mBEEF gives BeCd2Te3 (P3m1) (-1.2% biaxial strain in the (0001) plane) a theoretical E_g^dir of 1.483 eV.

PBE0-1/3 predicts that ZnC4H4SeS3 (P1) has a theoretical E_g^dir of 4.268 eV.

GW (G0W0@HSE06) gives Rb2Na2HgAs2 (R-3m) a theoretical E_g^dir of 1.678 eV.

HSE06 hybrid DFT gives Ag3AsS4 (Pmn21) a theoretical E_g^dir of 1.716 eV and a harmonic mean of the directional hole effective masses of 0.672 m_e.

evGW@r2SCAN gives Ag3AuSe2 (R-3c) a theoretical E_g^dir of 1.258 eV. In the lab, Ag3AuSe2 (I4132) shows a band gap of 0.9 eV (powder, diffuse reflectance).

B3LYP predicts that CdSc2O4 (P-42m) has a theoretical E_g^dir of 4.622 eV, a Hill shear modulus of 27.07 GPa, a modulus of elasticity (Hill average) of 73.02 GPa, a c11 of 105.5 GPa, a c12 of 83.10 GPa and a c13 of 64.29 GPa.

WC gives CsBeP (P4/nmm) a theoretical E_g^dir of 0.569 eV.

DD-r2SCANH gives white P (P-1) a theoretical E_g^dir of 4.426 eV. When it is measured, the band gap is 1.9 eV (fibrous red phosphorus).

DD-RSH-CAM predicts that Y2In2Se5S (Cm) (-3% uniaxial strain along [001]) has a theoretical E_g^dir of 1.480 eV.

r2SCAN meta-GGA gives NaLaAuAs (F-43m) a theoretical E_g^dir of 0.892 eV.

r2SCAN meta-GGA predicts that Au4Se4Br3F (P1) has a theoretical E_g^dir of 0.953 eV.

DFT (PBEsol) predicts that PbMgSSe (C2/m) has a theoretical E_g^dir of 1.519 eV.